Computed values

| Formula | Space group | System | Method | Remark | Result | observed |
|---|---|---|---|---|---|---|
| Cr$_{2}$Ti$_{2}$CN$_{3}$ | Imm2 | - | r²SCAN | - | crystal density 5.65 g cm⁻³; E$_{coh}$ per atom 5.94 eV atom⁻¹; electronic density of states at the Fermi level N(E$_{F}$) 0.177 per eV per atom | - |
| HfSi$_{5}$C$_{6}$ | Pm | - | GGA-PBE | doubtful | hole eff. mass (directional harmonic avg.) 1.012 m0 | - |
| Ba2B6O11 | Pm | - | r²SCAN | - | theoretical smallest direct band-gap energy E$_{g}$,dir 4.15 eV | - |
| MnTe | P63/mmc | +2.4% biaxial strain in the (0001) plane | MACE-MPA-0 (machine-learned potential) | - | atomic volume 24 A^3/atom | unstrained MnTe (Fm-3m): volume 26.73 Å³/atom (diffraction) |